According to SevenNet-l3i5+D3(BJ) (machine-learned potential), a 2D form of Sc2CF2 in R-3m (2 layers thick) has a cleavage energy of 0.69 J/m². At the r2SCAN+rVV10 level, the (110) surface of MnPd2Sn in Fm-3m (6.7 Å film) (remark: doubtful) shows a DOS spin polarization near EF of -9.34 %. At the r2SCAN + spin-orbit coupling level, C8H7N3OS in P2_1/c shows a spin splitting of the valence band of 0.00 meV, a spin-splitting parameter α of the valence band of 0.00 eV Å, a spin-orbit-induced spin splitting in the conduction band of 0.00 meV and a spin-splitting parameter α of the conduction band of 0.00 eV Å. According to r2SCAN+rVV10, FeS6F2 in P-1 has an incompressibility of 23 GPa. At the HSE06 level, In2ThBr6 in C2/c shows an electronic part of the relative permittivity (εel) of 4.77, a refr. index of 2.18, a Δn of 0.049, a sub-bandgap reflectance of 0.138 and an electronic polarisability of 37.9 Å³ per formula unit. According to r2SCAN, La2Mg4NiIr in Amm2 has an incompressibility of 59 GPa. At the PBEsol level, URh2Si2 in I4/mmm (+1.2% biaxial strain in the (110) plane) shows a cell parameter a of 3.976 Å, a c-axis lattice parameter of 10.13 Å, a density ρ of 10.37 g/cc, a mean NN distance of 2.515 Å, a minimum distance from Si to its nearest neighbors of 2.372 Å and a longest Si–neighbour distance in the first coordination sphere of 2.402 Å. Experimentally, unstrained URh2Si2 (I4/mmm) has a = 4.008, c = 10.022 Å (diffraction). According to phonons alone in r2SCAN, at 300 K, MgNi in P4/mmm has a r2SCAN electron mean free path at 300 K of 32.6 nm.